Simulation summary

tetragonal Ru2CoPt4Cu intermetallic (space group P4/mmm) by rVV10 -> orbital moment of the most magnetic element 0.064 μB, Poisson's ratio (Hill average) 0.311, longitudinal speed of sound in a polycrystal 4.681 km/s, transverse speed of sound in a polycrystal 2.450 km/s, elastic Debye temperature 333.1 K
monoclinic lithium strontium neptunium oxide LiSrNpO5 (space group C2/c) by r2SCAN shifted to the HSE06 gap -> refractive index at 589 nm (at 48° from a) 2.03, refractive index at 589 nm (along b) 2.05, refractive index at 589 nm (at 22° from c) 2.07
tetradymite-type Bi2Te2Se (space group R-3m), electrons by r2SCAN + spin-orbit coupling (remark: The undoped crystal's own electrons and holes change the coefficient by 10 μV/K or more up to 10¹⁸ per cm³ at 300 K, up to 10¹⁹ at 600 K and up to 10²⁰ at 900 K, and the second set's often at heavier doping and lower temperature too. Those values hang on the gap, and on giving electrons and holes the same relaxation time. r2SCAN usually makes a gap too narrow. HSE06 gives these bands a gap of 0.27 eV) -> Seebeck coefficient at 600 K (doping 1e+18 per cm³) -43 μV/K, Seebeck coefficient at 600 K (doping 1e+19 per cm³) -167 μV/K, Seebeck coefficient at 600 K (doping 1e+20 per cm³) -97 μV/K
half-Heusler TiCoSb (space group F-43m), 121Sb Mössbauer spectrum by DFT (r2SCAN) -> isomer shift against InSb (Sb) 3.01 mm/s, quadrupole coupling (Sb) 0.00 mm/s
monoclinic ordered Sr3Sb0.5P1.5 (space group P2_1/m), electrons by HSE06 + spin-orbit coupling -> Seebeck coefficient at 900 K (doping 1e+18 per cm³) -568 μV/K, Seebeck coefficient at 900 K (doping 1e+19 per cm³) -377 μV/K, Seebeck coefficient at 900 K (doping 1e+20 per cm³) -216 μV/K, Seebeck coefficient at 900 K (doping 1e+21 per cm³) -105 μV/K
Y6CSe2 (space group P21/c) by r2SCAN+rVV10 -> nearest neighbours (Y–C) 2.45 Å, nearest neighbours (Y–Se) 2.84 Å
rhombohedral ordered ZnSe0.8S0.2 (space group R3m) by hybrid DFT (HSE06) -> calculated least direct gap 2.50 eV, calculated band gap with spin-orbit coupling 2.36 eV [experiment: ZnSe0.8S0.2 (P63mc): band gap 2.84 eV (nanostructure, UV-vis absorption edge)]
CsPbCoCl5 (space group C2/c) by hybrid DFT (HSE06) -> calculated band gap 3.99 eV
CrB-type YSi (space group Cmcm), -1.5% strain applied along the [010] axis by CHGNet 0.3.0 (machine-learned potential) -> lowest optical phonon at the zone centre (negative if imaginary) 72.45 cm⁻¹
ceria (CeO2) (space group Fm-3m), interstitial W by DD-RSH-CAM -> transition level above valence band (+6/+5) 1.82 eV, transition level below conduction band (+6/+5) 3.12 eV, transition level above valence band (+5/+4) 2.05 eV, transition level below conduction band (+5/+4) 2.90 eV, transition level above valence band (+4/+3) 2.57 eV, transition level below conduction band (+4/+3) 2.38 eV
rhombohedral calcium lanthanum tin oxide CaLa2SnO6 (space group R-3) by r2SCAN shifted to the HSE06 gap -> refractive index at 589 nm (across c) 2.03, refractive index at 589 nm (along c) 1.96
orthorhombic Ca2RhCuGa intermetallic (space group Imm2) by DFT (r2SCAN) -> nearest neighbours (Rh–Ga) 2.48 Å, nearest neighbours (Cu–Ga) 2.53 Å, nearest neighbours (Ca–Rh) 3.04 Å
orthorhombic Nb2IrZn intermetallic (space group Pmmm) by DFT (r2SCAN) -> resistivity times mean free path along worst axis 10.7 ×10⁻¹⁶ Ω m²
Co3Pt5 (space group Cmmm), spins ferromagnetic by DFT-PBEsol -> density of states within about 0.4 eV of the Fermi level 1.220 states/eV per atom, spin polarisation near the Fermi level -45.59 %, largest spin moment on one atom 1.903 μB
cubic SrSnO3 by DD-RSH-CAM with spin-orbit coupling -> calculated band gap 4.57 eV [experiment: SrSnO3 (Pnma): band gap 3.9 eV (powder, 295 K, UV-Vis-NIR reflectance)]
hexagonal MgTe(11-20)/orthorhombic Sb2S3(101) by r2SCAN+rVV10 -> work of separation 0.267 J/m², shortest distance across 2.53 Å, interface dipole 0.0599 eV